Q: What does r2SCAN+rVV10 give for BaBr$_{5}$CsHg (#15)?
A: The formation enthalpy is -1.59 eV per atom.

Task: estimate the HSE06 result for FeN (iron mononitride) (#216).
Answer: calculated E$_{g}$ (direct) 2.40 eV

Task: estimate the r2SCAN+U result for CeK$_{2}$O$_{4}$Pu (#10).
Answer: Pu 6d PDOS per atom integrated over occupied states 1.2, occupied Pu 6d band center relative to the valence band maximum -4.55 eV, Pu 5f PDOS per atom integrated over occupied states 5.2, occupied Pu 5f band center relative to the valence band maximum -1.19 eV, O 2p PDOS per atom integrated over occupied states 4.9 and occupied O 2p band center relative to the valence band maximum -4.11 eV

Q: What does r2SCAN give for Pd2AgAu3 (Fddd)?
A: The unscreened Drude plasma frequency ħω_p is 6.14 eV, the lowest principal unscreened plasma frequency is 6.08 eV, the quasi-static Q$_{LSPR}$ (−ε$_{1}$/ε$_{2}$) at 633 nm is 0.41, the percentage of solar radiation absorbed by an opaque slab is 35 %, the daylight transmittance of a 10 nm film is 30 % and the width of the hyperbolic frequency range is 0.00 eV.

Task: estimate the r2SCAN result for Al$_{3}$Ir$_{2}$Pd (#123).
Answer: calculated E$_{g}$ 0.00 eV

Task: estimate the HISS+SOC result for L12 zirconium trialuminide.
Answer: volume per atom 16.9 Å3/atom
When ZrAl3 (I4/mmm) is measured, the volume is 17.28 Å³/atom (diffraction).

Task: estimate the PET-OMAD-S (machine-learned potential) result for Cu$_{2}$O$_{2}$Sr (#141) (-1% [001] uniaxial strain).
Answer: energy relative to the unstrained structure 0.618 meV per atom and tension-positive uniaxial stress -1.349 GPa

Task: estimate the PBEsol+DMFT at 600 K with a fixed double counting, paramagnetic result for BCo$_{4}$La (#191) (double counting: fixed, bands: pbesol, kelvin: 600).
Answer: DMFT spectral gap in the paramagnetic state 0.0 eV, mass renormalisation factor within DMFT 2.37, DMFT Sommerfeld coefficient per mole of formula units 85.6 mJ/(mol K²), largest long-lived local moment of the paramagnet along a single axis from dynamical mean-field theory 1.21 Bohr magnetons and maximum root-mean-square z component of the instantaneous local moment in DMFT 1.73 Bohr magnetons

Task: estimate the r2SCAN+SOC result for AlPSe$_{4}$ (#112).
Answer: intrinsic S at T = 900 K (DOS scattering model) -599 uV/K

Task: estimate the r2SCAN+rVV10 result for C2/c Cu6Sn5(110) on P63/mmc Sm(0001).
Answer: work per unit area to separate the interface into two free surfaces 2.69 J m-2, shortest interatomic distance across the interface 2.77 Å and junction contact potential 1.03 eV

Task: estimate the r2SCAN+rVV10 result for a film of Cr$_{3}$C(010) on strontium cyanamide (11$\bar{2}$0) (remark: this method failed a lab check: work of separation).
Answer: work per unit area to separate the interface into two free surfaces 1.84 J m-2

Q: What does a dielectric-dependent hybrid+SOC give for potassium tantalate/lanthanum scandate, coherently strained to (001)-oriented SrHfO$_{3}$ (remark: this method failed a lab check: barrier for electrons)?
A: The band offset CBM(LaScO$_{3}$) − CBM(KTaO$_{3}$) is 2.437 eV.